We ran r2SCAN on As3 B1 Ga3 N1 (Cm, No. 8) and found that its lattice constant a is 12.04 Å, its b is 3.684 Å, its unit cell dimension c is 6.427 Å, its calculated density is 5.414 g/cm3, its average nearest-neighbour interatomic distance is 2.041 Å and its angle β between the conventional lattice vectors a and c is 99.30 °.
We ran r2SCAN on Ge1 Ni4 Y1 (Cmmm, No. 65) and found that its lattice constant a is 5.005 Å, its b is 8.290 Å, its unit cell dimension c is 3.969 Å, its calculated density is 7.994 g/cm3 and its average nearest-neighbour interatomic distance is 2.475 Å.
When indium incorporated on the gold sublattice (In_{Au}) (site 2 of 3) in Au4 Ba2 Ga3 Sn1 (C222, No. 21) (1-in-12 replacement) is calculated with r2SCAN, the lattice constant a is 6.634 Å, the b is 6.637 Å, the unit cell dimension c is 10.83 Å, the average nearest-neighbor distance at the 4-coordinate dopant site is 2.777 Å and the relative change in volume per atom is 0.605 %.
When Al5 Cu4 Rh1 (C2/m, No. 12) is calculated with r2SCAN, the lattice constant a is 12.08 Å, the b is 4.031 Å, the unit cell dimension c is 6.793 Å, the calculated density is 5.875 g/cm3, the average nearest-neighbour interatomic distance is 2.459 Å and the angle β between the conventional lattice vectors a and c is 122.8 °.
We ran r2SCAN on nitrogen incorporated on the oxygen sublattice (N_{O}) (next to 2 Fe and 2 Ti) in Fe1 O5 Ti2 (P-1, No. 2) (1-in-20 replacement) and found that its lattice constant a is 5.090 Å, its b is 5.646 Å, its unit cell dimension c is 7.053 Å, its average nearest-neighbor distance at the 4-coordinate dopant site is 1.962 Å and its relative change in volume per atom is -0.351 %.
We ran r2SCAN on zinc incorporated on the aluminum sublattice (Zn_{Al}) in Al1 F6 Fr2 Tl1 (Fm-3m, No. 225) (1-in-4 replacement) and found that its lattice constant a is 9.108 Å, its average nearest-neighbor distance at the 6-coordinate dopant site is 2.008 Å and its relative change in volume per atom is -0.856 %.
When Ge5 S5 Sn1 Te1 (P3m1, No. 156) (-1.2% (0001) biaxial strain) is calculated with rVV10, the lattice constant a is 3.795 Å, the unit cell dimension c is 23.88 Å, the calculated density is 4.291 g/cm3, the average nearest-neighbour interatomic distance is 2.613 Å, the shortest Sn nearest-neighbour distance is 2.944 Å and the d_max from Sn to its first coordination shell is 2.944 Å.
When Cu1 Ga4 Mn1 Se8 (R3m, No. 160) is calculated with PBEsol, the lattice constant a is 7.476 Å, the unit cell dimension c is 18.19 Å, the calculated density is 5.823 g/cm3, the average nearest-neighbour interatomic distance is 2.446 Å, the shortest Se nearest-neighbour distance is 2.377 Å and the d_max from Se to its first coordination shell is 2.641 Å.
When Hg1 S2 Zn1 (Pmn2_1, No. 31) is calculated with HSE06, the lattice constant a is 3.987 Å, the b is 8.038 Å, the unit cell dimension c is 5.672 Å, the calculated density is 6.031 g/cm3, the average nearest-neighbour interatomic distance is 2.397 Å and the minimum interatomic distance is 2.340 Å.
When NaLiZrSe3 (C2/m) is calculated with HSE06, the lattice constant a is 6.860 Å, the b is 11.68 Å, the unit cell dimension c is 7.062 Å, the calculated density is 4.423 g/cm3, the average nearest-neighbour interatomic distance is 2.736 Å and the angle β between the conventional lattice vectors a and c is 108.1 °.
We ran rev-vdW-DF2 on tetragonal KO2 (I4/mmm) and found that its lattice constant a is 3.868 Å and its unit cell dimension c is 6.658 Å. Measurements on KO2 (I4/mmm) find a = 4.033, c = 6.699 Å (diffraction).
We ran r2SCAN on As7 Ni12 Yb2 (P-6, No. 174) and found that its lattice constant a is 9.311 Å and its unit cell dimension c is 3.772 Å.
When Ba substituting for Rb in RbKPdBr4 (Pmmm) (1 in 8) is calculated with r2SCAN, the lattice constant a is 4.406 Å, the b is 7.432 Å, the unit cell dimension c is 7.569 Å, the average nearest-neighbor distance at the 8-coordinate dopant site is 3.341 Å and the relative change in volume per atom is -1.266 %.
We ran PBEsol on vanadium incorporated on the tungsten sublattice (site 3 of 4) in C1 Cr3 N6 W4 (P3m1, No. 156) (with 25% vanadium) and found that its lattice constant a is 2.777 Å, its unit cell dimension c is 18.86 Å, its average nearest-neighbor distance at the 6-coordinate dopant site is 2.092 Å and its relative change in volume per atom is -2.511 %.
We ran HSE06 on double perovskite NaLa2TaO6 (-1.5% (001) biaxial strain) and found that its lattice constant a is 5.597 Å, its b is 5.882 Å, its unit cell dimension c is 10.01 Å, its calculated density is 6.984 g/cm3, its average nearest-neighbour interatomic distance is 2.085 Å and its shortest O nearest-neighbour distance is 1.970 Å.
We ran PBEsol on Fe6 Ni1 Pt5 (Immm, No. 71) (+1% (100) biaxial strain) and found that its lattice constant a is 3.698 Å, its b is 7.492 Å, its unit cell dimension c is 11.35 Å, its calculated density is 14.46 g/cm3, its average nearest-neighbour interatomic distance is 2.611 Å and its shortest Pt nearest-neighbour distance is 2.581 Å.
When diaspore (AlO(OH)) (Pnma) is calculated with revPBE+D3, the lattice constant a is 9.450 Å, the b is 2.851 Å and the unit cell dimension c is 4.379 Å. As measured, it has a = 9.425, b = 2.845, c = 4.401 Å (diffraction, on the paper's own axes).
When zirconium incorporated on the yttrium sublattice (Zr_{Y}) in Ir1 Sc1 Y1 (P31m, No. 157) (1-in-9 replacement) is calculated with r2SCAN, the lattice constant a is 7.097 Å, the unit cell dimension c is 4.459 Å, the average nearest-neighbor distance at the 15-coordinate dopant site is 3.279 Å and the relative change in volume per atom is -0.849 %.
When SnGe (P3m1) is calculated with r2SCAN, the lattice constant a is 4.337 Å, the unit cell dimension c is 10.70 Å, the calculated density is 5.466 g/cm3, the average nearest-neighbour interatomic distance is 2.633 Å, the shortest Sn nearest-neighbour distance is 2.640 Å and the d_max from Sn to its first coordination shell is 2.752 Å.
When Bi1 In1 O2 (R-3m, No. 166) is calculated with r2SCAN, the lattice constant a is 3.352 Å and the unit cell dimension c is 20.72 Å.
We ran HSE06+D3 on Hg1 N3 (P2_1/c, No. 14) (at a pressure of 0.5 GPa) and found that its lattice constant a is 3.685 Å, its b is 12.49 Å, its unit cell dimension c is 6.245 Å, its calculated density is 5.994 g/cm3, its average nearest-neighbour interatomic distance is 1.416 Å and its shortest Hg nearest-neighbour distance is 2.171 Å. As measured, Hg1 N3 (P21/c) has a = 3.579 Å (diffraction, on the paper's own axes).
We ran r²SCAN+D3(BJ) on Ga1 In1 Te2 (P3m1, No. 156) and found that its lattice constant a is 4.188 Å, its unit cell dimension c is 17.42 Å, its calculated density is 5.518 g/cm3, its average nearest-neighbour interatomic distance is 2.683 Å, its shortest Te nearest-neighbour distance is 2.704 Å and its d_max from Te to its first coordination shell is 2.815 Å.
We ran r²SCAN0 on chalcopyrite-type ZnGeP2 and found that its lattice constant a is 5.444 Å and its unit cell dimension c is 10.674 Å. Measurements on it find a = 5.46, c = 10.71 Å (chalcopyrite, 298 K).
When YbZn2P2 (P-3m1) is calculated with PBEsol, the lattice constant a is 3.980 Å, the calculated density is 6.813 g/cm3 and the average nearest-neighbour interatomic distance is 2.487 Å. When it is measured, a = 4.035, c = 6.774 Å (X-ray diffraction).